Simulation summary

Compound  Symmetry  experiment  Functional  Mean atomic volume [A^3/atom]
LaNbO4  F-43m, #216  LaNbO4 (C2/c): volume = 13.85 Å³/atom (diffraction)  HSE  35.3